formula; symmetry; system; method; remark; result; experiment
MgNiN; P4/mmm; -; GGA-PBEsol; -; "lattice parameter along the a axis 3.104 angstrom; unit cell dimension c 3.539 angstrom; calculated density 4.723 g/cm³; average distance from each atom to its closest neighbor 1.912 angstrom"; -
1T-cobalt diselenide; -; -; r²SCAN+rVV10; -; "average Bader volume of Co 10.1 Å³; average Bader volume of Se 21.6 Å³"; -
NaZn(CO3)(OH); Pc; CB electrons; r²SCAN+SOC; -; "Seebeck coefficient at 900 K and a carrier concentration of 1e+18 cm⁻³ -554 μV/K; Seebeck coefficient at 900 K and a carrier concentration of 1e+19 cm⁻³ -358 μV/K; Seebeck coefficient at 900 K and a carrier concentration of 1e+20 cm⁻³ -173 μV/K"; -
Ba3Fe2PtO9; P63mc; -; r²SCAN+U; -; "hole effective mass in the ab plane 5.4 m_e; mh* (∥ c) 14 m_e"; -
D03-type vanadium-gallium; -; -; HSE06; -; calculated Eg^dir 0.79 eV; -
Cu3Nb2O8; P-1; at a temperature of 300 K; r²SCAN; -; "lattice component of thermal conductivity (κl) 7.3 W/m-K; isotopically pure κph 7.4 W/m-K; phonon thermal conductivity κph in grains of size 100 nm 4.9 W/m-K; phonon thermal diffusivity 2.6 mm²/s; isochoric heat capacity Cv 2.78 MJ/(m³ K); mode-heat-capacity-weighted average anharmonic linewidth as a percentage of frequency 2.3"; thermal conductivity 6.1 W/(m K) (polycrystal, 95% dense, 295 K, xenon flash)
aluminum sulfide (Al2S3); R-3c; (10-11) slab, outermost layer S, subsurface Al, S and Al; r²SCAN; -; surface energy 0.7 J/m²; -
(100) Sr4Hf3SnO12 surface; P-1; outermost layer 2 O, subsurface O and Sr2Hf2, from the bulk band edges; r²SCAN; -; surface electron affinity (EA) 1.5 eV; -
Cu3NiF6; P-1; -; r²SCAN+U; -; "shear modulus 13.1 GPa; Young's modulus (Y) 35.5 GPa; Poisson ratio 0.36; calculated density 4.44 g/cm³; incompressibility K 22.9 GPa; universal anisotropy 4.9"; -
a-As42S58; -; -; r²SCAN; a learned potential made the glass; ε(0) 8.688; -
Ta7Ru; I4/mmm; -; r²SCAN+SOC; -; formation energy per atom -0.2 eV/atom; -
Ca5Al2Sb6; Pbam; C substitutional on Sb, Wyckoff position 4g (0.16, 0.82, 0), chemical potential limit giving the lowest defect formation energy; r²SCAN+rVV10 with HSE06 band edges; further charges may be stable; ΔHf (EF = E_VBM + Eg/2) 2.96 eV; -